DFT results

revPBE predicts that 9R metallic lithium in R-3m (+2.25% shear, axes [11-20] and [0001]) has a density of states N(E) averaged over approximately E_F ± 0.2 eV of 0.498 states/eV per atom and an average electron speed at the Fermi level of 7.797 10⁵ m/s. Boltzmann equation in r²SCAN predicts that MgNb2O4 in Pnnm (temperature: 300) has an average lattice thermal conductivity at room temperature from the Boltzmann transport equation with r2SCAN of 29.43 W/m·K. r²SCAN+U gives Cs2MnPdCl6 in P4/mmm a mass per unit volume of 4.05 g/cm^3 and an energy relative to competing phases of 17 meV per atom. DFT (PBEsol) predicts that CsCl-type IrAl has a mass per unit volume of 13.63 g/cm^3, a mean nearest-neighbor separation of 2.589 Å, a unit-cell edge length a of 2.989 Å and an average distance from the Ir site to its 8 nearest neighbors of 2.589 Å. Measurements on IrAl (Pm-3m) find a density of 13.709 g/cm³ (X-ray) and a = 2.983 Å (powder).